[HSE] aluminium nitride, indium diffusing interstitially, singly positive (remark: r2SCAN's barrier changed by +0.47 eV from the smaller supercell to the larger, so it may not be converged in the cell's size; r2SCAN's value in the smaller cell, where this and the later corrections are taken, differs from the larger cell's by 0.49 eV; this method missed its lab check): diffusion barrier in the (0 0 1) plane = 0.57 eV
[r2SCAN+rVV10] Au₂P₂S₆ (C2/m, #12): elastic stiffness C46 = -1.4 GPa
[HSE] Ga₆Al₂NP₇ (Pm, #6), Al_P (q = 0) center (site 3 of 7), 32 atoms per supercell: theoretical E_LUMO − E_HOMO = 0.116 eV
[r²SCAN] Zn₂Sc₃In₅Sn₂O₁₈ (P3, #143): crystal density = 6.30 g cm⁻³, ΔE vs. competing phases = 45 meV/atom, crystal binding energy relative to isolated atoms = 5.11 eV per atom
[r²SCAN] Sr3Nb2O7 (I4/mmm): T_vis of a 10 nm film = 93 %, hyperbolic bandwidth = 0.57 eV, mean interband ε″ (800–2500 nm) = 6.8
[PET-OMAD-S (machine-learned potential)] NaRbBi₂S₄ (C2, #5): ΔE_f = -0.7 eV per atom
[r2SCAN + SOC] Mn₃ZnGa₂ (P4/mmm, #123): Zn orbital magnetic moment (spin quantization axis along c) = -0.001 μB, Zn orbital moment for magnetization along the a axis = -0.002 μB
[r²SCAN] ZnTeO₄ (P2/c, #13): main component V_zz of the EFG tensor at Zn = -5.22 ×10²¹ V/m², asymmetry parameter η of the Zn EFG tensor = 0.32, magnitude of the Zn quadrupole coupling constant = 15.4 MHz, highest Zn NQR frequency = 4.53 MHz, main component V_zz of the EFG tensor at Te = -9.02 ×10²¹ V/m², asymmetry parameter η of the Te EFG tensor = 0.80
[r2SCAN+U] CaNiCoF₆ (P4₂nm, #102), (001) surface, terminated by 2 F over Co, from the bulk band edges: VBM depth below vacuum = 6.4 eV
[r2SCAN + SOC] Mg₆TiO₈ (Fm-3m, #225), positive charge carriers (holes): Seebeck coefficient α for a doping density of 1e+18/cm³ at 300 K = 792 uV/K, Seebeck coefficient α for a doping density of 1e+19/cm³ at 300 K = 594 uV/K, Seebeck coefficient α for a doping density of 1e+20/cm³ at 300 K = 396 uV/K, Seebeck coefficient α for a doping density of 1e+21/cm³ at 300 K = 203 uV/K
[B1WC] sulfurous anhydride (Aea2, #41), uniaxial ε_[100] = +1.6%, ε_⊥ = 0: strong-absorption onset (α = 10 μm⁻¹) = 5.210 eV, power reflection coefficient at 589 nm = 6.098 %, n at 589 nm = 1.656, extinction coefficient at 589 nm = 0.000, n at 193 nm = 2.220, extinction coefficient at 193 nm = 0.521 [observed: SO2 (Aea2): refractive index = 1.48 (film, at 670 nm, 85 K, two-angle laser interferometry)]
[r²SCAN] KPbGaF₆ (P312, #149): main component V_zz of the EFG tensor at Ga = 0.93 ×10²¹ V/m², asymmetry parameter η of the Ga EFG tensor = 0.00, magnitude of the Ga quadrupole coupling constant = 3.86 MHz, highest Ga NQR frequency = 1.93 MHz, main component V_zz of the EFG tensor at F = 8.11 ×10²¹ V/m², asymmetry parameter η of the F EFG tensor = 0.46
[r2SCAN+rVV10 shifted to the HSE06 gap] UHICl (R3m): refractive index extrapolated to infinite wavelength = 2.22, electronic dielectric constant = 4.92, n at 589 nm = 2.40, birefringence in the long-wavelength limit = 0.168, Δn(589 nm) = 0.335, lowest photon energy with direct absorption coefficient α_dir ≥ 1 μm⁻¹ = 2.32 eV
[r²SCAN] Ba₃GaSb₂O₉ (P-3m1, #164): main component V_zz of the EFG tensor at Ga = -0.25 ×10²¹ V/m², asymmetry parameter η of the Ga EFG tensor = 0.00, magnitude of the Ga quadrupole coupling constant = 1.05 MHz, highest Ga NQR frequency = 0.525 MHz, main component V_zz of the EFG tensor at Sb = -0.25 ×10²¹ V/m², asymmetry parameter η of the Sb EFG tensor = 0.00
[r2SCAN+rVV10] SrMg₂Bi₂ (P-3m1, #164): theoretical direct band gap deformation potential ∂E_g,dir/∂ln V = -4.36 eV, modulus of hydrostatic compression = 38.2 GPa
[r²SCAN] Lu₂Ru (I4/mcm, #140): bulk modulus B = 90 GPa
[r²SCAN] KCu3F6 (P1): cell volume per atom = 13 Å³ per atom
[r²SCAN] GaNb₄Se₄S₄ (F-43m, #216): cell volume per atom = 20 Å³ per atom
[r2SCAN + SOC] phosphorus dioxide fluoride (P2₁2₁2₁, #19), conduction-band electrons: Seebeck coefficient α for a doping density of 1e+18/cm³ at 600 K = -516 uV/K, Seebeck coefficient α for a doping density of 1e+19/cm³ at 600 K = -319 uV/K, Seebeck coefficient α for a doping density of 1e+20/cm³ at 600 K = -140 uV/K
[r2SCAN+rVV10] Rb₃YPu₂S₆ (C2/m, #12): number of 3p electrons per sulfur atom in filled states = 4.8, centroid of the occupied S 3p PDOS (E_VBM = 0) = -2.75 eV
[r2SCAN+rVV10] C₁₁H₁₁CdN₃O₈ (P-1, #2): main component V_zz of the EFG tensor at Cd = -10.1 ×10²¹ V/m², asymmetry parameter η of the Cd EFG tensor = 0.52
[r2SCAN+rVV10] SiAsS₃ (C2/m, #12) (remark: has imaginary modes; without LO-TO splitting): top zone-centre optical mode = 582 cm-1
[r2SCAN+rVV10] LiTlPm₂S₄ (Cmcm, #63): cell volume per atom = 25 Å³ per atom
[r²SCAN] MgNbMn₄ (F-43m, #216): elastic stiffness C11 = 148 GPa, elastic stiffness C12 = 19.4 GPa, elastic stiffness C44 = 80.3 GPa